{"formula": "ScAlO₃ perovskite", "experiment": "linear thermal expansion coefficient = 9 10⁻⁶/K (283 to 1373 K, high-temperature X-ray powder diffraction), bulk modulus = 218 GPa (orthorhombic perovskite, 298 K)", "xc": "first-order quasi-harmonic phonons in HSE06 (with r²SCAN's k-mesh correction)", "mean linear thermal expansion at 300 K by HSE06 [10⁻⁶/K]": 7.3, "mean linear thermal expansion from 300 to 1000 K by HSE06 [10⁻⁶/K]": 9.1, "mean Grüneisen parameter at 300 K by HSE06": 1.53, "thermal pressure coefficient at 300 K by HSE06 [MPa/K]": 4.75, "Reuss bulk modulus at 300 K by HSE06 [GPa]": 215.7, "heat capacity at constant pressure at 300 K by HSE06 [J/(mol K)]": 88.5}
{"formula": "hexagonal LaCoTeO₆", "sg": "#182", "xc": "first-order quasi-harmonic phonons in HSE06 (with r²SCAN's k-mesh correction)", "mean linear thermal expansion at 300 K by HSE06 [10⁻⁶/K]": 4.1, "mean linear thermal expansion from 300 to 1000 K by HSE06 [10⁻⁶/K]": 5.3, "mean Grüneisen parameter at 300 K by HSE06": 0.81, "thermal pressure coefficient at 300 K by HSE06 [MPa/K]": 1.88, "Reuss bulk modulus at 300 K by HSE06 [GPa]": 152.1, "heat capacity at constant pressure at 300 K by HSE06 [J/(mol K)]": 162.0}
{"formula": "CaLa2TiO6", "sg": "P21/c", "xc": "first-order quasi-harmonic phonons in HSE06 (with r²SCAN's k-mesh correction)", "mean linear thermal expansion at 300 K by HSE06 [10⁻⁶/K]": 9.1, "mean linear thermal expansion from 300 to 1000 K by HSE06 [10⁻⁶/K]": 10.3, "mean Grüneisen parameter at 300 K by HSE06": 1.59, "thermal pressure coefficient at 300 K by HSE06 [MPa/K]": 3.95, "Reuss bulk modulus at 300 K by HSE06 [GPa]": 142.0, "heat capacity at constant pressure at 300 K by HSE06 [J/(mol K)]": 206}
{"formula": "orthorhombic Y₃GaTe₆", "sg": "#36", "xc": "first-order quasi-harmonic phonons in HSE06 (with r²SCAN's k-mesh correction)", "mean linear thermal expansion at 300 K by HSE06 [10⁻⁶/K]": 12.2, "mean linear thermal expansion from 300 to 1000 K by HSE06 [10⁻⁶/K]": 12.5, "mean Grüneisen parameter at 300 K by HSE06": 1.24, "thermal pressure coefficient at 300 K by HSE06 [MPa/K]": 1.54, "Reuss bulk modulus at 300 K by HSE06 [GPa]": 40.7, "heat capacity at constant pressure at 300 K by HSE06 [J/(mol K)]": 246}
{"formula": "tetragonal La₃Si₆N₁₁", "sg": "#100", "xc": "first-order quasi-harmonic phonons in HSE06 (with r²SCAN's k-mesh correction)", "mean linear thermal expansion at 300 K by HSE06 [10⁻⁶/K]": 3.1, "mean linear thermal expansion from 300 to 1000 K by HSE06 [10⁻⁶/K]": 4.4, "mean Grüneisen parameter at 300 K by HSE06": 0.71, "thermal pressure coefficient at 300 K by HSE06 [MPa/K]": 1.47, "Reuss bulk modulus at 300 K by HSE06 [GPa]": 159.5, "heat capacity at constant pressure at 300 K by HSE06 [J/(mol K)]": 314}
{"formula": "hexagonal Hf₂TiTaAl₃", "sg": "#183", "xc": "first-order quasi-harmonic phonons in HSE06 (with r²SCAN's k-mesh correction)", "mean linear thermal expansion at 300 K by HSE06 [10⁻⁶/K]": 7.5, "mean linear thermal expansion from 300 to 1000 K by HSE06 [10⁻⁶/K]": 8.0, "mean Grüneisen parameter at 300 K by HSE06": 1.43, "thermal pressure coefficient at 300 K by HSE06 [MPa/K]": 3.05, "Reuss bulk modulus at 300 K by HSE06 [GPa]": 133.6, "heat capacity at constant pressure at 300 K by HSE06 [J/(mol K)]": 161.7}
{"formula": "orthorhombic Zr₃Cu₄Si₄", "sg": "#71", "xc": "first-order quasi-harmonic phonons in HSE06 (with r²SCAN's k-mesh correction)", "mean linear thermal expansion at 300 K by HSE06 [10⁻⁶/K]": 10.0, "mean linear thermal expansion from 300 to 1000 K by HSE06 [10⁻⁶/K]": 10.8, "mean Grüneisen parameter at 300 K by HSE06": 1.77, "thermal pressure coefficient at 300 K by HSE06 [MPa/K]": 4.45, "Reuss bulk modulus at 300 K by HSE06 [GPa]": 144.9, "heat capacity at constant pressure at 300 K by HSE06 [J/(mol K)]": 254}
{"formula": "Nb3AsTe3", "sg": "P63/m", "xc": "first-order quasi-harmonic phonons in HSE06 (with r²SCAN's k-mesh correction)", "mean linear thermal expansion at 300 K by HSE06 [10⁻⁶/K]": 8.9, "mean linear thermal expansion from 300 to 1000 K by HSE06 [10⁻⁶/K]": 9.4, "mean Grüneisen parameter at 300 K by HSE06": 1.25, "thermal pressure coefficient at 300 K by HSE06 [MPa/K]": 2.07, "Reuss bulk modulus at 300 K by HSE06 [GPa]": 75.4, "heat capacity at constant pressure at 300 K by HSE06 [J/(mol K)]": 168.0}